1. NiAlSi (F-43m): r²SCAN energy above hull (E_hull) 0.0 meV atom⁻¹, cohesive energy 4.83 eV/atom, DOS at EF 0.33 per eV per atom, bare Sommerfeld coefficient 2.34 mJ/(mol K²), ρ 4.59 g/cm^3
2. Pt₄B₃ (C2/c): r²SCAN energy above hull (E_hull) 63 meV atom⁻¹, cohesive energy 6.08 eV/atom, DOS at EF 0.25 per eV per atom, bare Sommerfeld coefficient 4.13 mJ/(mol K²), ρ 15.31 g/cm^3, formation enthalpy with spin-orbit coupling -0.152 eV/atom
3. Ba₂CaPt₄Ga₃ (P-4m2): r²SCAN energy above hull (E_hull) 87 meV atom⁻¹, cohesive energy 4.61 eV/atom, DOS at EF 0.51 per eV per atom, bare Sommerfeld coefficient 12.1 mJ/(mol K²), ρ 9.69 g/cm^3, formation enthalpy with spin-orbit coupling -0.836 eV/atom
4. MgNi2Ga (Fm-3m): r²SCAN energy above hull (E_hull) 42 meV atom⁻¹, cohesive energy 3.77 eV/atom, DOS at EF 0.56 per eV per atom, bare Sommerfeld coefficient 5.28 mJ/(mol K²), ρ 7.01 g/cm^3
5. Y₃InTe₂ (Immm): r²SCAN+rVV10 energy above hull (E_hull) 20 meV atom⁻¹, cohesive energy 4.72 eV/atom, DOS at EF 0.22 per eV per atom, bare Sommerfeld coefficient 3.12 mJ/(mol K²), ρ 6.02 g/cm^3, formation enthalpy with spin-orbit coupling -1.270 eV/atom
6. Ba₂BiGaO₆ (Fm-3m): r²SCAN energy above hull (E_hull) 5 meV atom⁻¹, cohesive energy 4.79 eV/atom, DOS at EF 0.04 per eV per atom, bare Sommerfeld coefficient 1.0 mJ/(mol K²), ρ 7.75 g/cm^3, formation enthalpy with spin-orbit coupling -2.117 eV/atom
7. CsCl-type LuAu: r²SCAN energy above hull (E_hull) 17 meV atom⁻¹, cohesive energy 4.79 eV/atom, DOS at EF 0.45 per eV per atom, bare Sommerfeld coefficient 2.12 mJ/(mol K²), ρ 14.36 g/cm^3, formation enthalpy with spin-orbit coupling -0.943 eV/atom
8. ThCr2Si2-type BaCo2As2 (I4/mmm): r²SCAN energy above hull (E_hull) 0.0 meV atom⁻¹, cohesive energy 4.08 eV/atom, DOS at EF 0.59 per eV per atom, bare Sommerfeld coefficient 6.95 mJ/(mol K²), ρ 6.81 g/cm^3 [observed: Sommerfeld coefficient 44.4 mJ/(mol K²) (below 10 K, by relaxation calorimetry, on a single crystal)]